Q: What does r2SCAN+rVV10 give for RbTlIn2Te4 [P4/mcc]?
A: The computed band gap is 1.4 eV.

Task: estimate the r²SCAN result for DyCoGe [Pnma] (remark: 4f levels left out).
Answer: computed band gap 0.0 eV

Task: estimate the HSE06 result for K2HfBr5Cl [I4mm].
Answer: computed band gap 4.2 eV

Q: What does HSE06 give for WNb4 [P-1]?
A: The computed band gap is 0.0 eV.

Task: estimate the HSE06 result for Cs2Cu2USe4 [C2/m].
Answer: computed band gap 1.8 eV

Q: What does rMS-RPBEl give for AuAsTe [C2/c]?
A: The computed band gap is 0.7 eV.

Task: estimate the r²SCAN result for Tl2U3O8(TeO3)2 [P-1].
Answer: computed band gap 2.2 eV

Q: What does r2SCAN+rVV10 give for Ti5NbCo6 [Immm]?
A: The computed band gap is 0.0 eV.

Q: What does HSE06 give for Ag2HgSiSe4 [I-42m]?
A: The computed band gap is 0.9 eV.

Q: What does r2SCAN+rVV10 give for Sr2In3Bi2 [C2/m]?
A: The computed band gap is 0.0 eV.

Task: estimate the r²SCAN result for CeRhAsN [P4/nmm].
Answer: computed band gap 0.0 eV

Task: estimate the PBE0 result for AlIn3NP3 [Cm] (+1.2% shear strain between [100] and [010]).
Answer: computed band gap 1.1 eV

In experiments on BeO (P63mc), the band gap is 10.4 eV.
Task: estimate the PBEsol result for zinc-blende BeO.
Answer: computed band gap 6.7 eV

As measured, Sr2InTaO6 (P21/c) has a band gap of 3.84 eV (powder, diffuse reflectance).
Q: What does PBEsol+SOC give for Sr2InTaO6 [Fm-3m]?
A: The computed band gap is 4.2 eV.

Task: estimate the GW (G0W0 from r2SCAN) result for NaLi3(NH2)4 [I-4].
Answer: computed band gap 5.9 eV

Task: estimate the HSE06 result for C11H7Cl3N2O [P-1].
Answer: computed band gap 4.3 eV

Q: What does r²SCAN give for KIrCl2F4 [P42/mcm]?
A: The computed band gap is 0.4 eV.

Task: estimate the HSE06 result for LaMnCo2 [R-3m] (remark: doubtful: it relaxed to a cell whose proportions differ from the given one's by over 8%).
Answer: computed band gap 0.0 eV

Experiment gives FeP4 (monoclinic, P21/c) a band gap of 0.32 eV (300 K, thermal gap, twice the resistivity activation energy, resistivity vs temperature).
Q: What does HSE06 give for high-pressure orthorhombic FeP4?
A: The computed band gap is 1.9 eV.

Q: What does GW (G0W0 from r2SCAN) give for SrMg2As2 [P-3m1]?
A: The computed band gap is 2.4 eV.

Q: What does r²SCAN give for Pd2Pt3Cu [C2/c]?
A: The computed band gap is 0.0 eV.

Q: What does HSE06 give for ordered FeSb0.5As1.5 [Pm]?
A: The computed band gap is 0.0 eV.

Task: estimate the r2SCAN+rVV10 result for MoW2Al6 [C222].
Answer: computed band gap 0.0 eV

Task: estimate the HSE06 result for Cs2PdBr2F4 [I4/mmm].
Answer: computed band gap 1.6 eV